Computed values

Q: What does DFT (r2SCAN) give for KTe2O6 (space group C2/m)?
A: The net magnetization is 0.0 μB per atom.

Q: What does DFT (r2SCAN) give for CaY2Ga2 (space group P4/mbm)?
A: The net magnetization is 0.2 μB per atom.

Task: estimate the DFT (r2SCAN) result for Al2Mn5Si3 (space group P4/mmm) (remark: the magnetic order is undecided).
Answer: net magnetization 0.0 μB per atom

Q: What does DFT (LDA) give for CoMn2S2O4 (space group Cm) (+0.8% [010] uniaxial strain)?
A: The net magnetization is 0.6 μB per atom.

Task: estimate the DFT (r2SCAN) result for Al2Fe2Mn6Nb2TaZr2 (space group I-4).
Answer: net magnetization 0.0 μB per atom

Q: What does hybrid DFT (HSE06) give for BaFeRhO6 (space group P312) (remark: doubtful)?
A: The net magnetization is 0.1 μB per atom.

Task: estimate the r2SCAN+rVV10 result for LaYb3S6 (space group P21/m).
Answer: net magnetization 0.0 μB per atom

Q: What does DFT (r2SCAN) give for BeTiB (space group P63/mmc)?
A: The net magnetization is 0.0 μB per atom.

Q: What does DFT (r2SCAN) give for RhAgTeO6 (space group P-31c)?
A: The net magnetization is 0.0 μB per atom.

Task: estimate the r2SCAN+U+rVV10 result for Cu2As2O7 (space group Fdd2).
Answer: net magnetization 0.0 μB per atom

Q: What does DFT (r2SCAN) give for TcFr2F6 (space group Fm-3m)?
A: The net magnetization is 0.3 μB per atom.

Q: What does DFT-PBEsol give for Pt3Co (space group Pm-3m)?
A: The net magnetization is 0.7 μB per atom.
Experiment gives it a saturation moment per atom of 0.61 μB.

Task: estimate the DFT (r2SCAN) result for Ag6SiF12 (space group R-3).
Answer: net magnetization 0.1 μB per atom

Q: What does MGGAC give for IrErSi3 (space group I4mm)?
A: The net magnetization is 0.5 μB per atom.

Task: estimate the DFT (r2SCAN) result for IrLaBa2O6 (space group C2/m) (+1% (001) biaxial strain, out-of-plane dimension fixed).
Answer: net magnetization 0.2 μB per atom

Q: What does r2SCAN+U give for V2Fe2MnCoO10 (space group Pmc21)?
A: The net magnetization is 0.1 μB per atom.